Simulation summary

Crystal  Space group  Case  Theory  Result  experimental value
β-LiAl  Fd-3m  +3% uniaxial strain along [111], other dimensions held  PW91  ρλ along the c-axis 25.66 10⁻¹⁶ Ω m²; ΔE vs. the undeformed cell 4.524 meV/atom; longitudinal stress in uniaxial tension (+) or compression (−) 3.049 GPa  -
orthorhombic Ge1 Ni1 Y1  Pnma  -  DFT-PBE  theoretical density 6.81 g/cm^3; decomposition energy ΔE_d (compound minus competing phases) -39 meV/atom; cohesive energy 5.04 eV atom⁻¹; electronic density of states at the Fermi level N(E_F) 0.59 per eV per atom  -
trigonal O1 Se3 Th2  P-3m1  -  DFT-HSE06  calculated direct gap E_g^dir 2.93 eV  -
rhombohedral perovskite CsGeBr3  -  -  DFT-r2SCAN  theoretical density 4.03 g/cm^3; decomposition energy ΔE_d (compound minus competing phases) -30 meV/atom; cohesive energy 2.95 eV atom⁻¹  -
rock-salt LiCl  -  -  DFT-PBEsol  volume 16.2 Å^3/atom  volume = 17.00 Å³/atom (diffraction)
tetragonal Be1 S2 Zn1  P-4m2  -0.5% axial strain in the [100] direction  DFT-r2SCAN  calculated minimum direct band gap 3.637 eV  -
tetragonal F4 Fe1 Rb1  I41/a  -  r2SCAN+U  E_form -2.75 eV atom⁻¹  -
NaHfFeH6  F-43m  -  DFT-r2SCAN  E_form -0.26 eV atom⁻¹  -